Compound & Space group & Case & Method & Average volume per atom [Å^3/atom] & measured \\
\hline
Ta2NbCo6Ga3 & Immm & - & DFT-HSE06 & 13 & - \\
NiRu2Pt8 & C2/m & - & DFT-r2SCAN & 15 & - \\
Ta2CoNiSi2 & R-3m & - & DFT-r2SCAN & 15 & - \\
Hf2MnPd9 & P4/mmm & - & DFT-r2SCAN & 16 & - \\
Lu2Co2I & P6_3/mmc & - & DFT-r2SCAN & 22 & - \\
manganese disulfide & R-3m & - & r2SCAN+rVV10 & 19 & MnS2 (Pa-3): volume 18.76 Å³/atom (diffraction) \\
C12H11BNF3 & P1 & - & r2SCAN+D4 & 10 & - \\
TaCoTe5 & Cmcm & - & rVV10 & 27 & - \\
ordered BaIn2.5Al1.5 & P-4m2 & pressure: 2 GPa & PET-MAD-S 1.6 (machine-learned potential) & 26 & - \\
PdSc2O4 & Immm & - & DFT-r2SCAN & 13 & - \\
La2TaNbO8 & Cm & superlattice with 2/2 periodicity & DFT-PBEsol & 13 & - \\
SOBr2 & Pca2_1 & - & r2SCAN+rVV10 & 26 & - \\
kesterite-type Ag2ZnGeS4 & - & - & DFT-r2SCAN & 21 & - \\
CrAm6Si2S14 & P3 & - & DFT-r2SCAN & 22 & - \\
BaPdZnIn & R3m & - & PET-OMAD-S (machine-learned potential) & 26 & - \\
Sr3ZnAl4 & Pmmn & - & DFT-r2SCAN & 28 & - \\
Sc5CuZn4 & P4/mmm & - & DFT-r2SCAN & 18 & - \\
Ce3NiPt2In3 & P-62m & - & DFT-r2SCAN & 23 & - \\
Nb6CoRu5 & C2/m & - & DFT-r2SCAN & 16 & - \\
La3O4 & P-3m1 & - & DFT-r2SCAN & 18 & - \\
Mn2CoSn & F-43m & -2.4% axial strain in the [111] direction & DFT-r2SCAN & 15 & - \\
MnAu2Zn8 & Immm & - & DFT-r2SCAN & 15 & - \\
Y2Fe2Sn2C & C2/m & - & DFT-r2SCAN & 19 & - \\
Cs2InGaF6 & Fm-3m & - & DFT-r2SCAN & 19 & - \\
Cu2InAlS4 & I-4 & - & DFT-PBEsol & 19 & - \\
Cu2MnPaO6 & P1 & - & r2SCAN+U & 12 & - \\
Ni2CrWO8 & P2 & - & DFT-r2SCAN & 10 & - \\
Th2MnAl3 & P63/mmc & - & DFT-r2SCAN & 21 & - \\
Sc4NiPd2Zn & R-3m & - & DFT-r2SCAN & 17 & - \\
Ba3Pt3Zn8 & Immm & - & DFT-r2SCAN & 23 & - \\
arsenic trisulfide & R-3c & - & DFT-PBEsol & 22 & As2S3 (P21/c): volume 23.38 Å³/atom (diffraction) \\
Mg2PbSnTe4 & P2/m & - & DFT-PBEsol & 29 & - \\